Simulation summary

SrAu2Sn3 in C2/m by r2SCAN meta-GGA => N(E$_{F}$) including spin-orbit coupling 0.33 per eV per atom
8H-SZn in P6$_{3}$mc, point defect S$_\text{Zn}$, 2b position, fractional coordinates 1/3, 2/3, 0.75 by r2SCAN with HSE06 band edges => (2+/1+) double donor level above the valence band 0.30 eV, (2+/1+) double donor level below the conduction band 3.08 eV, (1+/0) donor level above the valence band 0.76 eV, (1+/0) donor level below the conduction band 2.63 eV, (0/1-) acceptor level above the valence band 1.99 eV, (0/1-) acceptor level below the conduction band 1.40 eV
BaGe$_{3}$Ir in I4mm by MS-B86bl => E$_{f}$ -0.6 eV per atom
Zr3Sn in Pmmn by r2SCAN meta-GGA => average volume per atom 22 Å3/atom [measured: Zr3Sn (Pm-3n): volume = 22.31 Å³/atom (diffraction)]
F$_{5}$RhZn in C2/c by r2SCAN meta-GGA (remark: without LO-TO splitting) => top zone-centre optical mode 621 1/cm
AuAlS2 in P3m1 by DFT-LDA => E$_{f}$ -0.7 eV per atom
Ti2Rh5Si in Pbam by r2SCAN meta-GGA => average Bader charge of Ti 1.56 e, average Bader charge of Rh -0.75 e, average Bader charge of Si 0.65 e
SrO3 in Aea2, (001) surface by r2SCAN meta-GGA (remark: may be polar) => surface energy γ 1.0 J/m^2
CaAuO2 in C2/m by r2SCAN meta-GGA => frequency of the strongest IR mode 512 1/cm, integrated IR intensity (strongest peak) 657 km/mol, infrared intensity sum 2365 km/mol, max. polar LO freq. 651 1/cm
Ba$_{2}$BiCa$_{2}$OP in I4mm by r2SCAN+rVV10 => vibrational contribution to the free energy at 50 K 28 meV per atom, vibrational contribution to the free energy at 100 K 23 meV per atom, vibrational contribution to the free energy at 200 K 0.0 meV per atom, vibrational contribution to the free energy at 298 K -33 meV per atom, vibrational contribution to the free energy at 600 K -179 meV per atom, vibrational contribution to the free energy at 1000 K -432 meV per atom
Al$_{2}$Fe$_{3}$Ge in P6$_{3}$/mmc by r2SCAN meta-GGA => iron 3d occupation number per atom 6.9, band center ε_3d − E$_{F}$ of occupied Fe states -2.45 eV, aluminum 3p occupation number per atom 2.3, band center ε_3p − E$_{F}$ of occupied Al states -4.05 eV, germanium 4s occupation number per atom 1.4, band center ε_4s − E$_{F}$ of occupied Ge states -9.54 eV
Fe7Ni3 in P4/mmm, double counting: fixed, bands: pbesol, kelvin: 600 by PBEsol+DMFT at 600 K with a fixed double counting, paramagnetic => DMFT spectral gap in the paramagnetic state 0.0 eV, long-lived local magnetic moment (DMFT) 2.16 μB, instantaneous local moment from dynamical mean-field theory 2.546 μB
ordered PtSe$_{1.8}$Te$_{0.2}$ in Cm, -1.2% uniaxial deformation along [001] by r2SCAN+D3(BJ) => longest Pt bond length in the first coordination shell 2.646 angstrom, mean transverse strain ε$_{trans}$ 0.447 %
Cu$_{2}$S$_{5}$Sr$_{2}$U in C2/m, at a temperature of 300 K by r2SCAN meta-GGA => median free path of the heat carriers 28 nm, median speed of heat-carrying phonons 2.2 km/s, median lifetime of heat-carrying phonons 12 ps
Y2C2Se in C2/c by r2SCAN meta-GGA => optical dielectric constant (real part, 633 nm) 2.0, optical dielectric constant (imaginary part, 633 nm) 3.9
Pd6Ag3Sb in C2/m by r2SCAN meta-GGA => calculated density 11.22 g/cc, E$_{compound}$ − E$_{competing}$ phases 5 meV per atom, cohesive energy 3.79 eV per atom, density of states at the Fermi energy 0.33 per eV per atom
amorphous GeO2, Hf on Ge's site by HSE06 hybrid DFT (remark: this method failed its lab check; a learned potential made the glass; only 3 of 6 sites gave a value; the carrier often lies away from the defect) => standard deviation of the (0/-1) charge transition level above the VBM across sites 0.53 eV
Mg2Cd3S5 in R3m, Li substituting for Mg (site 1 of 2), 1 in 8 by MACE-MPA-0 (machine-learned potential) => substitutional energy 0.9 eV
CaIn$_{9}$Mg$_{3}$ in C2/m by r2SCAN meta-GGA => ħω_p (intraband, unscreened) 5.99 eV, lowest of the three principal unscreened plasma energies 5.63 eV, energy of the lowest-lying plasmon 11.11 eV, plasmonic figure of merit −ε′/ε″ at 633 nm 1.2, total solar absorptance of an opaque surface 17 %, luminous transmittance of a 10 nm thick film 14 %
CuPd$_{2}$Sn$_{4}$ in C2/m by r2SCAN meta-GGA => average distance from the Cu site to its 8 nearest neighbors 2.709 angstrom
C$_{10}$H$_{10}$N$_{4}$ in P2$_{1}$2$_{1}$2 by r2SCAN+rVV10 => m$_{e}$*[001] 3.4 m_e, conduction-band effective mass along a 14 m_e, electron m* (∥ b) 16 m_e
Cl$_{6}$MgRbV in C2 by r2SCAN+SOC => orbital magnetic moment of vanadium with spins along the b axis -0.035 μB
huntite-type B$_{4}$Fe$_{3}$LaO$_{12}$ by HSE06 hybrid DFT => ε$_{∞}$ 3.90, real part of the refractive index 1.97, birefringence δ 0.087, R (below E$_{g}$) 0.107, electronic polarisability 24.2 Å³ per formula unit
Mg2TeS in I-42d, (001) surface, ending in half a plane of Mg over TeS by r2SCAN+rVV10 => surface energy γ 0.8 J/m^2